Calculated properties

compound & space group & functional & remark & result & experimental value \\
\hline
Ca2RhRuO6 & C2/m & r²SCAN & - & maximum on-site magnetic moment 1.31 μB; spontaneous magnetization 0.10 T; absolute spin polarisation at the Fermi level 98 %; magnetic energy difference ΔE = E$_{other}$ − E$_{FM}$ (lowest-energy other order) -51 meV per magnetic atom & - \\
strontium copper fluoride SrCuF$_4$ & I4/mcm & GGA-PBE & - & maximum on-site magnetic moment 0.70 μB; spontaneous magnetization 0.00 T; magnetic energy difference ΔE = E$_{other}$ − E$_{FM}$ (lowest-energy other order) -2 meV per magnetic atom & - \\
potassium hypochromate (K$_3$CrO$_4$) & Pnma & r²SCAN+U & the magnetic order is undecided & maximum on-site magnetic moment 0.77 μB; spontaneous magnetization 0.00 T; magnetic energy difference ΔE = E$_{other}$ − E$_{FM}$ (lowest-energy other order) 0.0 meV per magnetic atom & - \\
κ-Fe$_3$AlC & Pm$\bar{3}$m & GGA-PBE & - & maximum on-site magnetic moment 1.02 μB; spontaneous magnetization 0.68 T; absolute spin polarisation at the Fermi level 79 %; magnetic energy difference ΔE = E$_{other}$ − E$_{FM}$ (lowest-energy other order) 13 meV per magnetic atom & - \\
Mg-Mn-Pt compound MgMnPt & Pnma & r²SCAN & - & maximum on-site magnetic moment 4.07 μB; spontaneous magnetization 0.00 T; absolute spin polarisation at the Fermi level 0.0 %; magnetic energy difference ΔE = E$_{other}$ − E$_{FM}$ (lowest-energy other order) -75.8 meV per magnetic atom & - \\
copper chromium fluoride CuCr$_2$F$_8$ & P2$_1$/c & r²SCAN+U & - & maximum on-site magnetic moment 2.38 μB; spontaneous magnetization 0.00 T; magnetic energy difference ΔE = E$_{other}$ − E$_{FM}$ (lowest-energy other order) -18 meV per magnetic atom & - \\
rubidium iron chromium fluoride RbFeCrF$_6$ & I$\bar{4}$m2 & r²SCAN+U & - & maximum on-site magnetic moment 3.46 μB; spontaneous magnetization 0.63 T; magnetic energy difference ΔE = E$_{other}$ − E$_{FM}$ (lowest-energy other order) 5 meV per magnetic atom & - \\
LiZnFeV$_2$O$_8$ & P1 & r²SCAN+U & - & maximum on-site magnetic moment 3.90 μB; spontaneous magnetization 0.00 T; magnetic energy difference ΔE = E$_{other}$ − E$_{FM}$ (lowest-energy other order) -6.5 meV per magnetic atom & - \\
Fe2Ge & Pbcm & r²SCAN & - & maximum on-site magnetic moment 2.39 μB; spontaneous magnetization 1.22 T & - \\
K2NaNiF6 & Fm-3m & r²SCAN+U & - & maximum on-site magnetic moment 2.23 μB; spontaneous magnetization 0.25 T & - \\
nickel aluminum oxide NiAl$_3$O$_6$ & P1 & r²SCAN+U & the magnetic order is undecided & maximum on-site magnetic moment 0.99 μB; spontaneous magnetization 0.13 T; magnetic energy difference ΔE = E$_{other}$ − E$_{FM}$ (lowest-energy other order) 1 meV per magnetic atom & - \\
Y-Mn-In compound YMnIn & Cmcm & r²SCAN & - & maximum on-site magnetic moment 4.01 μB; spontaneous magnetization 0.00 T; absolute spin polarisation at the Fermi level 0.0 %; magnetic energy difference ΔE = E$_{other}$ − E$_{FM}$ (lowest-energy other order) -54 meV per magnetic atom & - \\
ZrNi5 & P6/mmm & r²SCAN & - & maximum on-site magnetic moment 0.43 μB; spontaneous magnetization 0.24 T; absolute spin polarisation at the Fermi level 49 %; magnetic energy difference ΔE = E$_{other}$ − E$_{FM}$ (lowest-energy other order) 16.6 meV per magnetic atom & - \\
lithium copper manganese fluoride LiCuMnF$_6$ & P4$_2$nm & r²SCAN & - & maximum on-site magnetic moment 3.23 μB; spontaneous magnetization 0.00 T; magnetic energy difference ΔE = E$_{other}$ − E$_{FM}$ (lowest-energy other order) -6 meV per magnetic atom & - \\
Bi$_2$CoO$_2$F$_4$ & Cmce & r²SCAN+rVV10 & - & maximum on-site magnetic moment 2.58 μB; spontaneous magnetization 0.00 T; magnetic energy difference ΔE = E$_{other}$ − E$_{FM}$ (lowest-energy other order) -134 meV per magnetic atom & Bi2CoO2F4 (n = 1 Aurivillius, orthorhombic P21ab, Pca21): ordered moment 2.5 μB (for Co, 5 K, neutron powder diffraction) \\
rubidium tetrafluoroferrate(III) (RbFeF$_4$) & I4$_1$/a & r²SCAN+U & - & maximum on-site magnetic moment 3.89 μB; spontaneous magnetization 0.00 T; magnetic energy difference ΔE = E$_{other}$ − E$_{FM}$ (lowest-energy other order) -2.3 meV per magnetic atom & - \\
Ti$_4$Nb$_2$Te$_6$Se$_3$ & Cm & r²SCAN+D4 & - & maximum on-site magnetic moment 0.52 μB; spontaneous magnetization 0.11 T; absolute spin polarisation at the Fermi level 11 %; magnetic energy difference ΔE = E$_{other}$ − E$_{FM}$ (lowest-energy other order) 0.0 meV per magnetic atom & - \\
Zr-Co-Ga compound ZrCoGa & P$\bar{6}$2m & r²SCAN & - & maximum on-site magnetic moment 0.98 μB; absolute spin polarisation at the Fermi level 6 % & - \\
manganese niobate (MnNb$_2$O$_6$) & Pbcn & r²SCAN+U & - & maximum on-site magnetic moment 4.21 μB; spontaneous magnetization 0.00 T; magnetic energy difference ΔE = E$_{other}$ − E$_{FM}$ (lowest-energy other order) -1 meV per magnetic atom & - \\
uranium manganese boride UMn$_3$B$_2$ & P6/mmm & r²SCAN & - & maximum on-site magnetic moment 2.26 μB; spontaneous magnetization 0.62 T; absolute spin polarisation at the Fermi level 49 % & - \\
cesium molybdenum chloride Cs$_2$MoCl$_4$ & P4/mmm & HSE & - & maximum on-site magnetic moment 0.83 μB; spontaneous magnetization 0.00 T & - \\
lithium manganese fluoride LiMnF$_3$ & R3c & r²SCAN+U & - & maximum on-site magnetic moment 4.23 μB; spontaneous magnetization 0.00 T; magnetic energy difference ΔE = E$_{other}$ − E$_{FM}$ (lowest-energy other order) -14.8 meV per magnetic atom & - \\
potassium hexafluororuthenate(V) (KRuF$_6$) & R$\bar{3}$m & r²SCAN & - & maximum on-site magnetic moment 1.62 μB; spontaneous magnetization 0.00 T; magnetic energy difference ΔE = E$_{other}$ − E$_{FM}$ (lowest-energy other order) -3 meV per magnetic atom & - \\
Eu2RhH4 & I4/mmm & r²SCAN & - & maximum on-site magnetic moment 6.52 μB; spontaneous magnetization 1.76 T; absolute spin polarisation at the Fermi level 86 %; magnetic energy difference ΔE = E$_{other}$ − E$_{FM}$ (lowest-energy other order) 14 meV per magnetic atom & - \\